At the r2SCAN+rVV10 shifted to the HSE06 gap level, BaSeS (space group Cccm) shows an electronic permittivity of 8.42, a birefringence at long wavelengths of 1.717, a birefringence at 589 nm of 5.140, an onset of direct absorption at 1 per μm of 2.05 eV, a theoretical onset above band gap of 0.49 eV and an onset of direct absorption at 10 per μm of 2.09 eV. At the r²SCAN level, VCoGe (space group F-43m) shows an electronic permittivity of 24.9, an ionic permittivity of 15.1, a refractive index of 4.99, a birefringence of 0.000, a reflectance below the gap of 0.444 and an electronic polarisability of 8.67 Å³ per formula unit. At the r²SCAN level, tetragonal Na4Li(CN2)2(N3) (space group I4/mmm) shows an electronic permittivity of 2.78, a lowest optical vibration of 106 cm⁻¹, a highest vibration at Γ, with the longitudinal shift of 2209 cm⁻¹ and a polar coupling factor 1/ε∞ − 1/ε0 of 0.265. According to r²SCAN, cubic PtGeTe (space group P213) has an electronic permittivity of 26.2, an ionic permittivity of 6.57, a refractive index of 5.12, a birefringence of 0.000, a reflectance below the gap of 0.453 and an electronic polarisability of 13.3 Å³ per formula unit. According to r²SCAN, monoclinic Sr2CdUO6 (space group P21/c) has an electronic permittivity of 4.18, an ionic permittivity of 10.7, a refractive index of 2.04, a birefringence of 0.024, a reflectance below the gap of 0.118 and an electronic polarisability of 18.4 Å³ per formula unit. At the r2SCAN and r2SCAN+rVV10 level, rhombohedral Sb2Te2Se (space group R3m) shows an electronic permittivity of 32.6, an ionic permittivity of 165, a refractive index of 5.71, a birefringence of 1.538, a reflectance below the gap of 0.492 and an electronic polarisability of 33.5 Å³ per formula unit. According to PBEsol+U, hexagonal EuAu3(CN)6·3H2O (space group P63/mcm) has an electronic permittivity of 4.68, an ionic permittivity of 2.10, a refractive index of 2.16, a birefringence of 0.248, a reflectance below the gap of 0.135 and an electronic polarisability of 42.9 Å³ per formula unit. According to HSE06, rhombohedral Sr6BiFe(BO3)6 (space group R-3) has an electronic permittivity of 3.24, a refractive index of 1.80, a birefringence of 0.064, a reflectance below the gap of 0.081 and an electronic polarisability of 40.9 Å³ per formula unit. According to HSE06, rhombohedral PZT 60/40 (space group R3m) has an electronic permittivity of 5.52, a refractive index of 2.35, a birefringence of 0.084, a reflectance below the gap of 0.162 and an electronic polarisability of 49.6 Å³ per formula unit. In the lab, PbZr0.6Ti0.4O3 (alloy, R3m) shows a refractive index of 2.45 (film, at 800 nm, ellipsometry). According to HSE06, ZnGa2O4 (space group Imma) has an electronic permittivity of 3.77, a refractive index of 1.94, a birefringence of 0.013, a reflectance below the gap of 0.103 and an electronic polarisability of 8.23 Å³ per formula unit. In the lab, ZnGa2O4 (Fd-3m) shows an electronic permittivity of 3.78 (single crystal, infrared ellipsometry). In the lab, ZnGa2O4 (spinel, Fd-3m) shows a refractive index of 2.074 (single crystal, at 300 nm, ellipsometry). At the HSE06 level, BaAg2SiSe2S2 (space group C2) shows an electronic permittivity of 5.84, a refractive index of 2.42, a birefringence of 0.175, a reflectance below the gap of 0.172 and an electronic polarisability of 28.5 Å³ per formula unit. At the HSE06 level, hexagonal SrYbSi4N7 (space group P63mc) shows an electronic permittivity of 4.58, a refractive index of 2.14, a birefringence of 0.003, a reflectance below the gap of 0.132 and an electronic polarisability of 19.6 Å³ per formula unit. At the HSE06+D3 level, rhombohedral Bi2Te3 (space group R-3m) shows an electronic permittivity of 30.7. Experiment gives it an electronic permittivity of 50 (along c). At the HSE06 level, orthorhombic Ba4NiSbO8 (space group Cmmm) shows an electronic permittivity of 4.62, a refractive index of 2.15, a birefringence of 0.265, a reflectance below the gap of 0.133 and an electronic polarisability of 28.5 Å³ per formula unit. At the r2SCAN+U and HSE06 level, monoclinic BaCaCrF7 (space group P2/c) shows an electronic permittivity of 2.31, an ionic permittivity of 5.96, a refractive index of 1.52, a birefringence of 0.021, a reflectance below the gap of 0.043 and an electronic polarisability of 10.1 Å³ per formula unit. According to r²SCAN, cubic cobalt antimony sulfide (space group P213) has an electronic permittivity of 20.7, an ionic permittivity of 5.97, a refractive index of 4.55, a birefringence of 0.000, a reflectance below the gap of 0.409 and an electronic polarisability of 10.3 Å³ per formula unit.